Calculated properties

rev-vdW-DF2 predicts that Tc (technetium) [Fm-3m] has a DOS near E<sub>F</sub> (about ±0.2 eV) of 1.108 states/eV per atom, an avg. Fermi velocity v<sub>F</sub> of 6.934 10⁵ m/s, a G<sub>VRH</sub> of 143.7 GPa, an E<sub>Hill</sub> of 373.3 GPa, an elastic stiffness constant C<sub>11</sub> of 451.7 GPa and an elastic stiffness constant C<sub>12</sub> of 238.0 GPa. Experiment gives Tc (hcp, P63/mmc) a shear modulus of 122 GPa (polycrystal, 298 K) and a Young's modulus of 328 GPa (polycrystal, 78 K).

r2SCAN meta-GGA predicts that Ga<sub>3</sub>P<sub>2</sub>As [P3m1] has an atomic volume of 21 Å3/atom.

MACE-MPA-0 (machine-learned potential) predicts that ZrNbC<sub>2</sub> [P4/mmm] (1:1 superlattice) has an atomic volume of 12 Å3/atom.

MACE-MPA-0 (machine-learned potential) predicts that B<sub>2</sub>AlP<sub>2</sub>As [P3m1] (remark: doubtful: it relaxed to a cell whose proportions differ from the given one's by over 8%; without LO-TO splitting) has a highest phonon wavenumber at q = 0 (without LO–TO splitting) of 510 cm⁻¹.

DFT (PBEsol) predicts that Zr<sub>2</sub>P<sub>2</sub>S [P-3m1] (remark: doubtful: it relaxed to a cell whose proportions differ from the given one's by over 8%) has a lowest q = 0 optical phonon frequency ν<sub>opt</sub> (minus sign if imaginary) of 28.57 cm⁻¹.

r2SCAN meta-GGA predicts that CuAlTe<sub>2</sub> (copper aluminium ditelluride) [Pna2<sub>1</sub>] has an atomic volume of 27 Å3/atom.

r2SCAN meta-GGA gives the Nb<sub>2</sub>CN (100) surface [Imm2] (6.0-Å-thick slab) a work function Φ of 4.0 eV.

r²SCAN+rVV10 gives Tl<sub>2</sub>I<sub>3</sub>Br [P4/mmm] a mass density of 6.01 g/cm3, an energy relative to the most stable decomposition products of 31 meV per atom and an E<sub>coh</sub> of 2.30 eV per atom.

strained cells' levels (r²SCAN, without spin-orbit coupling) predicts that La<sub>2</sub>InAlH<sub>12</sub> [R-3] (temperature: 300, bands: hse06, carriers: holes, doping: 19) has a deformation potential constant for holes of 1.2 eV.

r2SCAN meta-GGA gives Hf6C5 [P-3m1] a total magnetic moment per atom of 0.0 Bohr magnetons per atom.

r2SCAN meta-GGA gives SrHBr (strontium hydride bromide) [P4/nmm] a total magnetic moment per atom of 0.0 Bohr magnetons per atom.

PET-OMAD-S (machine-learned potential) gives Al<sub>4</sub>Sb<sub>3</sub>P [P-43m] a K<sub>0</sub> of 57 GPa.

r2SCAN meta-GGA predicts that La<sub>2</sub>NiMnO<sub>6</sub> (lanthanum nickel manganese oxide) [Fm-3m] has an E<sub>f</sub> of -2.8 eV per atom.

DFT-LDA gives Ti<sub>5</sub>MoN<sub>6</sub> [C2/m] (-3.6% uniaxial deformation along [001]) a calculated band gap E<sub>g</sub> of 0.0 eV.

HSE06 hybrid DFT predicts that monoclinic Ga2S3 [Cc] has a calculated band gap E<sub>g</sub> of 3.0 eV. Measurements on it find a band gap of 2.8 eV.

r2SCAN meta-GGA gives Cs<sub>2</sub>HfF<sub>6</sub> (caesium hexafluorohafnate) [P-3m1] an atomic volume of 20 Å3/atom. Experimentally, Cs2HfF6 (P-3m1) has a volume of 19.65 Å³/atom (diffraction).

r²SCAN+rVV10 predicts that Rb<sub>4</sub>CuO<sub>2</sub>I<sub>2</sub> [Ibam] has an atomic volume of 32 Å3/atom.

a learned potential, at 300 K with vibrations, on a structure that the potential relaxed and DFT didn't predicts that DyMg<sub>5</sub>CuAg<sub>3</sub> [R3m] has a volume at room temperature from a machine-learned potential including vibrational effects of 19.71 Å3/atom.

r2SCAN meta-GGA gives AgFeCl<sub>3</sub> [Cmcm] a total magnetic moment per atom of 0.0 Bohr magnetons per atom.

r²SCAN+rVV10 predicts that Tl<sub>5</sub>S<sub>2</sub>I [I4/mcm] has an E<sub>f</sub> of -0.5 eV per atom.

PBE+D3(BJ) predicts that B1 barium monoselenide (pressure: 1 GPa) has a hole effective mass m<sub>h</sub>* harmonically averaged over directions of 0.455 m_0.

GFN1-xTB (tight binding) predicts that HfSi5N8 [I-4] (remark: doubtful) has a hole effective mass m<sub>h</sub>* harmonically averaged over directions of 3.436 m_0.

r²SCAN+rVV10 gives K<sub>3</sub>CuAu<sub>2</sub>Bi<sub>2</sub> [C2/m] a total magnetic moment per atom of 0.0 Bohr magnetons per atom.

DFT-LDA predicts that Al<sub>2</sub>PAs [P-4m2] ((001) biaxial strain, ε<sub>∥</sub> = +4.5%, ε<sub>⊥</sub> = 0) has a ΔE vs. the undeformed cell of 44.75 meV per atom and an average in-plane stress (tensile positive) of 6.881 GPa.

PBEsol, harmonic predicts that CsErZnTe3 [Cmcm] has a maximum phonon frequency (PBEsol) of 193 cm⁻¹, a GGA-PBEsol frequency of the leading phonon instability (negative, 0 if absent) of 0 cm⁻¹, a lowest zone-centre optic phonon wavenumber calculated with PBEsol (negative when imaginary) of 25 cm⁻¹, a mean vibration frequency ⟨ω⟩ of cesium atoms with the PBEsol functional of 50 cm⁻¹, a Cs RMS thermal displacement per Cartesian direction at 298 K from PBEsol of 0.173 Å and a Cs RMS thermal displacement per Cartesian direction at 0 K from PBEsol of 0.053 Å.

r2SCAN meta-GGA gives Ba<sub>3</sub>Ge<sub>4</sub>Te [I4/mcm] an atomic volume of 34 Å3/atom.

r²SCAN+D4 gives TaMoSe [P4/nmm] (no spin) a mass density of 10.64 g/cm3 and a N(E<sub>F</sub>) of 0.48 per eV per atom.

GLLB-SC predicts that ScAlN<sub>2</sub> [R-3m] (-0.8% equibiaxial strain in (0001)) has a calculated band gap E<sub>g</sub> of 2.3 eV.

DFT-LDA predicts that CsCl-type rhodium aluminide has a DOS near E<sub>F</sub> (about ±0.2 eV) of 0.252 states/eV per atom, an avg. Fermi velocity v<sub>F</sub> of 5.364 10⁵ m/s, a directionally averaged bare plasma frequency of 4.981 eV and an orientation-averaged ρλ product of 16.83 10⁻¹⁶ Ω m².

r2SCAN meta-GGA gives La<sub>2</sub>NiCoO<sub>6</sub> [R-3] an E<sub>f</sub> of -2.5 eV per atom.

DFT (PBE) gives AgScSe2 [R3m] a total magnetic moment per atom of 0.0 Bohr magnetons per atom.

r²SCAN+U predicts that CrReF6 [I4/mmm] has a total magnetic moment per atom of 0.0 Bohr magnetons per atom.